Measured properties

compound, source, unit-cell volume
"Zr2Ag (MoSi2 type, I4/mmm, 6 atoms per cell)", experimental, "126.5 Å³, or 21.08 Å³ per atom"
"EuRu4P12 (Im-3, Z = 2, X-ray diffraction)", experimental, "519.8 Å³, or 15.29 Å³ per atom"
"CaFe4As3 (Pnma, Z = 4, 293 K, diffraction)", experimental, "516.9 Å³, or 16.15 Å³ per atom"
"AmN (NaCl type, Fm-3m, 8 atoms per cell)", experimental, "124.6 Å³, or 15.58 Å³ per atom"
"HoFe4Cu3O12 (Im-3, Z = 2, 300 K, diffraction)", experimental, "391.2 Å³, or 9.78 Å³ per atom"
"Mn3Cr2Ge3O12 (Ia-3d, Z = 8, 293 K, diffraction)", experimental, "1728 Å³, or 10.80 Å³ per atom"
"ZrW2 (C15, Fd-3m, 24 atoms per cell)", experimental, "444.2 Å³, or 18.51 Å³ per atom"
"TlFe2S3 (Cmcm, 24 atoms per cell, diffraction)", experimental, "528.6 Å³, or 22.03 Å³ per atom"
"BaFe2S3 (Cmcm, Z = 4, 295 K, powder X-ray diffraction)", experimental, "520.4 Å³, or 21.68 Å³ per atom"
"KC2O3N10H3 (P21/c, Z = 4, 170 K, diffraction)", experimental, "889.4 Å³, or 11.70 Å³ per atom"
"Sr2Mn2O5 (Pbam, Z = 2, diffraction)", experimental, "226.5 Å³, or 12.58 Å³ per atom"
"NdBPt3 (P4mm, 5 atoms per cell, diffraction)", experimental, "80.32 Å³, or 16.06 Å³ per atom"